DFT results

At the HSE06 hybrid DFT level, the point defect Li_Sb in famatinite Cu₃SbS₄ in I4̄2m, tetragonal (substituted fraction x = 1/4) shows a density of electronic states g(E) within roughly 0.4 eV on either side of the Fermi level of 0.330 states/eV per atom. According to r2SCAN meta-GGA, Co₃NiCu₄ in Amm2, orthorhombic has a density of electronic states g(E) within roughly 0.4 eV on either side of the Fermi level of 0.714 states/eV per atom, a spin polarization ratio near the Fermi energy of -60.78 % and a largest atomic spin magnetic moment of 1.958 Bohr magnetons. At the r2SCAN meta-GGA level, the point defect Se_B in tungsten monoboride (WB) in C2/c, monoclinic (substituted fraction x = 1/14) shows a density of electronic states g(E) within roughly 0.4 eV on either side of the Fermi level of 0.361 states/eV per atom. According to LAK, Ti2Al3Ag3 in Pm (remark: doubtful: the cells may differ in a second way, such as a distortion that only some of them made, so their differences needn't come from the stated change) has a density of electronic states g(E) within roughly 0.4 eV on either side of the Fermi level of 0.511 states/eV per atom. According to DFT (PBEsol), manganese dihydride (MnH₂) in I4/mmm, tetragonal (under an applied pressure of 10 GPa) (remark: not the ground state) has a density of electronic states g(E) within roughly 0.4 eV on either side of the Fermi level of 0.830 states/eV per atom and a largest atomic spin magnetic moment of 0.000 Bohr magnetons. According to r2SCAN meta-GGA, rock-salt indium(III) arsenide has a density of electronic states g(E) within roughly 0.4 eV on either side of the Fermi level of 0.496 states/eV per atom, a Voigt–Reuss–Hill shear modulus of 32.90 GPa, an E_Hill of 85.66 GPa, an elastic stiffness coefficient c11 of 148.7 GPa, an elastic stiffness coefficient c12 of 33.74 GPa and an elastic stiffness coefficient c44 of 22.24 GPa. Experimentally, InAs (F-43m) has a shear modulus of 29.5 GPa (isotropic average of measured elastic constants) and a Young's modulus of 76 GPa (polycrystal). At the GFN1-xTB (tight binding) level, the point defect N_C (site 7 of 8) in TaSi₇C₈ in R3m, rhombohedral (3.12% N doping) shows a density of electronic states g(E) within roughly 0.4 eV on either side of the Fermi level of 0.143 states/eV per atom. According to r2SCAN meta-GGA, the point defect Lu_Sc in Sc₂Zn₃In₃ in Pmmm, orthorhombic (substituted fraction x = 1/8) has a density of electronic states g(E) within roughly 0.4 eV on either side of the Fermi level of 0.444 states/eV per atom. According to rVV10, Pt substituting for Ta in TaS2 in R-3m (25% Pt) has a density of electronic states g(E) within roughly 0.4 eV on either side of the Fermi level of 0.413 states/eV per atom. According to OFR2, NbMoSi in Pnma, orthorhombic (under an applied pressure of 15 GPa) has a density of electronic states g(E) within roughly 0.4 eV on either side of the Fermi level of 0.636 states/eV per atom. According to r2SCAN meta-GGA, AuGeBi in P3m1 has a density of electronic states g(E) within roughly 0.4 eV on either side of the Fermi level of 0.448 states/eV per atom. According to r2SCAN meta-GGA, V₂Fe₄Ni₅Pt in I4mm, tetragonal has a density of electronic states g(E) within roughly 0.4 eV on either side of the Fermi level of 0.693 states/eV per atom, a spin polarization ratio near the Fermi energy of -21.97 % and a largest atomic spin magnetic moment of 2.895 Bohr magnetons.